HSE06 predicts that BiYLi2I6 [P21/m] has a calculated least direct gap of 1.63 eV.

HSE06 predicts that In2MgSe4 [I-42m] has a calculated least direct gap of 1.99 eV.

HSE06 predicts that SmHS [P63/mmc] (remark: 4f levels left out) has a calculated least direct gap of 2.82 eV.

HSE06 gives Zn2CaAs2 [P-3m1] a calculated least direct gap of 1.23 eV and a density of 5.04 g/cm³. As measured, Zn2CaAs2 (P-3m1) has a density of 5.06 g/cm³ (CaAl2Si2 type, X-ray density, X-ray diffraction).

HSE06 gives Cs2BiCl5 [C2/m] a calculated least direct gap of 4.66 eV.

HSE06 predicts that NbBr2F2 [Immm] has a calculated least direct gap of 3.00 eV.

HSE06 gives demicheleite-(Cl) (BiSCl) [Pnma] a calculated least direct gap of 2.97 eV. Measurements on it find a band gap of 1.89 eV (SbSI type).

r2SCAN+U predicts that Sr4NiTaO8 [Imma] has a calculated least direct gap of 0.75 eV.

HSE06 predicts that Hg2Si2O5 [C2] has a calculated least direct gap of 4.66 eV, a density of 5.32 g/cm³ and an energy above competing phases of 17 meV/atom.

HSE06 gives InF3 [Imma] a calculated least direct gap of 6.32 eV. In the lab, InF3 (R-3c) shows a band gap of 8.2 eV.

HSE06 predicts that CaKH3 [Pnma] has a calculated least direct gap of 4.53 eV.

HSE06 predicts that Ga2ZnGeO6 [R3] has a calculated least direct gap of 4.34 eV, a density of 6.43 g/cm³ and an energy above competing phases of 66 meV/atom.

HSE06 predicts that Au3I5 [I4/m] has a calculated least direct gap of 0.24 eV.

HSE06 predicts that NbI3Br [C2/m] has a calculated least direct gap of 1.41 eV.

HSE06 gives ThFr2Br6 [Fm-3m] a calculated least direct gap of 5.30 eV.

HSEsol predicts that Rb2AgBr3 [Pnma] has a calculated least direct gap of 3.89 eV, a density of 4.22 g/cm³ and an energy above competing phases of -21 meV/atom.

PBE predicts that BeY2SrO5 [I4/mcm] has a calculated least direct gap of 4.18 eV.

HSE06 predicts that NaLi5As2 [P4/mmm] has a calculated least direct gap of 1.71 eV.

HSE06 predicts that triclinic WCuO4 has a calculated least direct gap of 3.67 eV.

HSE06 gives B-type Sc2O3 a calculated least direct gap of 5.52 eV. As measured, Sc2O3 (Ia-3) has a band gap of 6.3 eV.

HSE06 predicts that Cd(OH)2 [P-3m1] has a calculated least direct gap of 3.79 eV.

r2SCAN+rVV10 predicts that SiBr2 [Cmcm] has a calculated least direct gap of 1.99 eV.

HSE06 gives BeZnMg2Te4 [I-4] a calculated least direct gap of 3.06 eV.

r2SCAN0 predicts that tetragonal Ruddlesden-Popper Sr3Hf2O7 [I4/mmm] has a calculated least direct gap of 6.65 eV, a density of 6.97 g/cm³ and an energy above competing phases of 28 meV/atom.